First-principles data

Compound & Symmetry & System & Method & Remark & Result & experimental value \\
\hline
amorphous Al60Si22Ti18 oxide & - & - & r2SCAN+rVV10 & a learned potential made the glass & specific mass 3.05 g/cm3 & - \\
MgZnO2 & P-421m, tetragonal & - & r2SCAN+D3(BJ) & - & calculated largest eigenvalue gap in the neighborhood of the Fermi level 2.431 eV; calculated gap between the highest occupied and lowest unoccupied levels 2.431 eV & Mg0.5Zn0.5O (alloy): band gap = 4.5 eV (film, metastable solid solution) \\
Ba3SrGa & P42/mnm, tetragonal & - & DFT (r2SCAN) & - & Sr-site Vzz 5.45 ×10²¹ V/m²; asymmetry parameter of the electric field gradient at Sr 0.47; Sr NQCC (absolute value) 40.2 MHz; maximum strontium nuclear quadrupole resonance (NQR) frequency 6.58 MHz; Ga-site Vzz 5.94 ×10²¹ V/m²; asymmetry parameter of the electric field gradient at Ga 0.14 & - \\
La2Zn3GaGe4 & P-4m2 & - & DFT (r2SCAN) & - & ρλ along the worst axis 72.4 ×10⁻¹⁶ Ω m² & - \\
CsCl-type LaIn & Pm-3m & - & DFT (r2SCAN) & - & ΔHf -0.64 eV per atom & - \\
Sc5CoAg2 & Pbam, orthorhombic & - & DFT (r2SCAN) & - & magnetization M 0.01 μB/atom & - \\
YFeAl2 & Cmcm, orthorhombic & - & DFT (r2SCAN) & - & elastic stiffness constant C44 59.3 GPa; elastic stiffness constant C55 84.1 GPa; elastic stiffness constant C66 48.3 GPa & - \\
Ti2VSbN & Cmcm, orthorhombic & - & DFT (r2SCAN) & - & average net Bader charge per Ti atom 1.28 e; average net Bader charge per V atom 0.73 e; average net Bader charge per Sb atom -1.37 e; average net Bader charge per N atom -1.92 e & - \\
Cd3Te2Se & Cmc21, orthorhombic & - & r2SCAN+rVV10 & - & magnetization M 0.00 μB/atom & - \\
LaTaNbIr2 & I-4m2, tetragonal & - & DFT (r2SCAN) & - & elastic stiffness constant C11 257 GPa; elastic stiffness constant C12 130 GPa; elastic stiffness constant C13 116 GPa; elastic stiffness constant C33 196 GPa; elastic stiffness constant C44 49.9 GPa; elastic stiffness constant C66 69.6 GPa & - \\
TaNb6V & Cmmm, orthorhombic & - & DFT (r2SCAN) & - & calculated band gap in the presence of spin-orbit coupling 0.00 eV & - \\
ZrAuZnSn & Pmmm, orthorhombic & - & PET-OMat-S (machine-learned potential) & - & average volume per atom 19.4 Å3/atom & - \\
distorted infinite-layer CaFeO2 & - & - & DFT (r2SCAN) & - & TN 402 K; MFA critical temperature Tc 579 K; asymptotic Curie temperature -529 K; spin wave (SW) bandwidth WSW 79 meV; spin-wave velocity along the fastest direction 31 km/s; spin-wave velocity along the slowest direction 15 km/s & Néel temperature = 420 K \\
Sr2Pt4AgZn3 & P-4m2 & - & DFT (r2SCAN) & - & imaginary dielectric function ε2 (interband only) at 3 eV 11; imaginary dielectric function ε2 (interband only) at 5 eV 4.8 & - \\
K2NpS3 & C2/m, monoclinic & - & r2SCAN+rVV10 shifted to the HSE06 gap & - & refractive index n for 589 nm light polarised normal to (001) 2.11; refractive index along the b axis at 589 nm 2.29; n (E ∥ a, λ = 589 nm) 2.37 & - \\
monoclinic YbNbO4 & - & at T = 300 K & DFT (r2SCAN) & - & 50% thermal conductivity accumulation frequency at 100 nm grain size 84 cm^-1; 90% thermal conductivity accumulation frequency at 100 nm grain size 367 cm^-1 & - \\